Simulation summary

r2SCAN with spin–orbit coupling run on SnZnLa2S5 (Cmc21, #36) (remark: The undoped crystal's own electrons and holes change the coefficient by 10 μV/K or more up to 10¹⁹ per cm³ at 900 K, and the second set's often at heavier doping and lower temperature too. Those values hang on the gap, and on giving electrons and holes the same relaxation time. r2SCAN usually makes a gap too narrow. HSE06 gives these bands a gap of 1.09 eV) finished: conductivity-to-relaxation-time ratio (undoped, a direction, 600 K) = 0.0036 ×10¹⁸ per Ω m s, conductivity-to-relaxation-time ratio (undoped, a direction, 900 K) = 0.084 ×10¹⁸ per Ω m s, conductivity-to-relaxation-time ratio (undoped, b direction, 600 K) = 0.0019 ×10¹⁸ per Ω m s, conductivity-to-relaxation-time ratio (undoped, b direction, 900 K) = 0.042 ×10¹⁸ per Ω m s, c-axis electrical conductivity per relaxation time σ/τ of the undoped material at 600 K = 0.0031 ×10¹⁸ per Ω m s, c-axis electrical conductivity per relaxation time σ/τ of the undoped material at 900 K = 0.070 ×10¹⁸ per Ω m s
HSE06 run on C4H4CaO6 (C2/c, #15), F_O, 8f site, fractional coordinates 0.1, 0.46, 0.8 finished: trap level Et − Ev (+1/-1) = 2.77 eV, trap depth Ec − Et (+1/-1) = 3.54 eV
r2SCAN run on CuCa2Li7N4 (Imm2, #44) finished: effective mass of holes in the a direction = 0.58 mₑ, effective mass of holes in the b direction = 4.5 mₑ
BLYP run on (NH4)6Sb4(SO4)3F12 (P3) (remark: it relaxed far from the starting structure) finished: optical permittivity ε_opt = 2.44
r2SCAN run on Al3Ag2Y3 (Cmcm, #63) finished: CIELAB lightness = 77, a* = -1, b* value = 13, CIELAB chroma C* = 13
r2SCAN run on HoNiSi2 (Cmcm), (001) surface, ending in HoNiSi2 over HoNiSi2 finished: surface energy σ = 1.51 J/m2
r2SCAN+rVV10 run on La2Te2S (Pnma) finished: calculated density = 6.10 g cm⁻³, energy relative to the most stable decomposition products = 14 meV atom⁻¹, cohesive energy = 5.41 eV atom⁻¹
r2SCAN with HSE06 band edges run on Ca3TeO6 (P21/c), N on O's site, site 4e at 0.17 0.18 0.45 finished: FWHM at 300 K of the luminescence from electron capture by a centre of charge 0 = 0.70 eV
r2SCAN+rVV10 shifted to the HSE06 gap run on AlHgTeBr (P3m1, #156) finished: refractive index for 589 nm light polarised normal to the c axis = 2.59, index of refraction for c-polarized light (589 nm) = 2.50
r2SCAN+rVV10 run on KCaBr3 (Pnma) (remark: without LO-TO splitting) finished: highest Γ-point phonon frequency = 223 1/cm
PBEsol run on Al2S3 (I41md, #109) (remark: without LO-TO splitting) finished: highest Γ-point phonon frequency = 534 1/cm
r2SCAN run on VCu3Te3Se (R3m, #160) finished: ⟨ħω_LO⟩ = 16 meV
HSE06 run on zinc-blende Si0.5Ge0.5, As_Si-Sb_Si complex, compositionally ordered alloy finished: trap level Et − Ev (+2/+1) = 0.91 eV, trap depth Ec − Et (+2/+1) = 0.18 eV
r2SCAN run on AgTa3O8 (P21/c) finished: silver electric field gradient (Vzz) = -2.94 ×10²¹ V/m², Ag-site field-gradient asymmetry parameter = 0.67
r2SCAN run on Sc4O4Se3 (Amm2, #38) finished: atomic volume = 15.3 Å^3/atom
DD-r2SCANH run on Xe (Im-3m, #229) (remark: doubtful: the result may owe much to the strain of another method's geometry) finished: energy at which optical absorption first reaches 10 per micrometre = 10.48 eV, R(589 nm) = 3.160 %, 589 nm refractive index = 1.432, 193 nm refractive index = 1.518, k at 193 nm = 0.000; vs experiment: Xe (solid, Fm-3m): refractive index = 1.49 (40 K)
r2SCAN run on AuCuPtTi (I-4m2, #119) finished: n(Au 5d) per atom summed over filled states = 9.5, centroid of the occupied Au 5d PDOS (EF = 0) = -6.01 eV
r2SCAN run on Ni2Co7 (P-31m, #162) finished: relative change in magnetic moment per unit volumetric strain, (dM/M)/(dV/V) = 0.51, hydrostatic bulk modulus = 215 GPa
r2SCAN run on CrBiS2 (P2/c, #13) finished: average Bader charge of Bi = 0.49 e, average Bader charge of Cr = 1.42 e, average Bader charge of S = -0.95 e
r2SCAN+U run on NaCrF4 (P21/c) finished: electron band mass = 2.50 mₑ
vdW-DF-cx run on cubic Sr2Si (Fm-3m, #225), biaxially strained by -1.6% in the (001) plane finished: atomic volume = 35.1 Å^3/atom; vs experiment: unstrained Sr2Si (Pnma): volume = 33.35 Å³/atom (diffraction)
r2SCAN run on Mn2Ni4Zn3 (P-3m1) finished: CIELAB lightness = 77, a* = 1, b* value = 5, CIELAB chroma C* = 5
r2SCAN run on LaNi3 on 6H-SiC(000-1) finished: interfacial energy = 0.79 J/m2
r2SCAN run on ScAlCO (R-3m), (10-11) surface, ending in half a plane of Sc over O, from the bulk band edges finished: surface electron affinity = 2.21 eV
r2SCAN+rVV10 shifted to the HSE06 gap run on NbCs3PoS3 (R3m, #160) finished: long-wavelength index of refraction = 2.13, optical permittivity ε_opt = 4.52, 589 nm refractive index = 2.30, static electronic birefringence = 0.077, birefringence value (Δn) at λ = 589 nm = 0.152, Abbe number Vd = 6.9
TASK run on C18H10Cl2 (P-1), at 4 GPa finished: computed minimum vertical band gap = 1.204 eV
r2SCAN+rVV10 run on Ti2AlN (0001) (P63/mmc) on top of Al (100) (Fm-3m), fit 4 finished: work of separation per unit area = 4.06 J/m2, d_min (film–substrate) = 2.71 Å, ΔΦ (Ti2AlN relative to Al) = 0.553 eV
r2SCAN+rVV10 run on CrMn2S6 (C2/m, #12) (remark: metallic, and in good metals electrons carry most of the heat) finished: K/G = 2.36, vl = 4.31 km s⁻¹, transverse acoustic velocity = 2.24 km s⁻¹, average sound speed v_avg = 2.51 km s⁻¹, Debye temperature TD = 284 K, lower limit of lattice thermal conductivity = 0.71 W/(m K)
LDA run on PtZrSSe3 (Pm, #6) finished: reciprocal of the direction-averaged inverse hole effective mass = 0.637 mₑ
r2SCAN+rVV10 run on TaN (11-20) (P-62m) on top of KGa3 (112) (I-4m2) finished: d_min (film–substrate) = 1.91 Å
r2SCAN with spin–orbit coupling run on InS (Pnnm, #58) finished: intrinsic Seebeck coefficient at 900 K = -300 μV/K
r2SCAN+U+rVV10 run on RbTlCuCl4 (P21/m) finished: Cu-site μ_spin magnitude (incl. SOC) = 0.58 μB